Measured properties

PdAl (CsCl type, Pm-3m, 2 atoms per cell) by measurement -> volume of the unit cell 28.37 Å³, or 14.19 Å³ per atom
GdFe4P12 (filled skutterudite, Im-3, Z = 2) by measurement -> volume of the unit cell 473.9 Å³, or 13.94 Å³ per atom
Ge3Pb5O11 (P-6, Z = 3, diffraction) by measurement -> volume of the unit cell 957 Å³, or 16.79 Å³ per atom
Si5H6C4N2Cl10 (Pbcn, Z = 4, 293 K, diffraction) by measurement -> volume of the unit cell 2159 Å³, or 19.99 Å³ per atom